Within r²SCAN+rVV10, rhombohedral La₈As₃P₃N (space group No. 166) is found to have an E_form of -1.61 eV atom⁻¹.
Within HSE06+D3, Pb2Bi2Te4S (space group P-3m1) is found to have an average volume per atom of 30.8 Å³ per atom.
Within r²SCAN + SOC, triclinic Au₂BaSiSe₃S (space group No. 1) (remark: The undoped crystal's own electrons and holes change the coefficient by 10 μV/K or more up to 10¹⁸ per cm³ at 900 K, and the second set's often at heavier doping and lower temperature too. Those values hang on the gap, and on giving electrons and holes the same relaxation time. r2SCAN usually makes a gap too narrow. HSE06 gives these bands a gap of 1.41 eV) is found to have a relaxation-time-normalized electrical conductivity of the undoped crystal at 600 K of 0.00022 ×10¹⁸ per Ω m s and a relaxation-time-normalized electrical conductivity of the undoped crystal at 900 K of 0.0093 ×10¹⁸ per Ω m s.
NaCl-type NdTe was studied in DFT-PBEsol, where its average volume per atom equals 30.8 Å³ per atom. In the lab, it shows a volume of 30.99 Å³/atom (diffraction).
Within DFT (r2SCAN), rhombohedral W-Cr-Mn compound W₂Cr₃Mn (space group No. 166) is found to have a density of states at the Fermi level with spin-orbit coupling of 0.85 per eV per atom and an atomisation energy per atom including spin-orbit effects of 4.58 eV atom⁻¹.
Within r²SCAN+rVV10 with HSE06 band edges, the point defect Ni_{In} in monoclinic InBiTeS₂ (space group No. 11) (remark: further charges may be stable) is found to have a number of unpaired electrons per defect of charge +3 of 0.00, a number of unpaired electrons per defect of charge +1 of 0.00, a number of unpaired electrons per defect of charge -1 of 2 and a number of unpaired electrons per defect of charge -2 of 1.
BaSrHfS4 (space group Cmmm) (+1% biaxial strain in the (001) plane) was studied in M08-HX, where its theoretical bandgap energy equals 3.99 eV.
Within DFT (r2SCAN), orthorhombic europium zinc hydride EuZnH₄ (space group No. 62) is found to have a Eu 5d electron count per atom (filled states) of 1.6, an occupied Eu 5d band center relative to the valence band maximum of -4.73 eV, a Eu 4f electron count per atom (filled states) of 6.9, an occupied Eu 4f band center relative to the valence band maximum of -0.20 eV, a Zn 3d electron count per atom (filled states) of 9.9 and an occupied Zn 3d band center relative to the valence band maximum of -8.23 eV.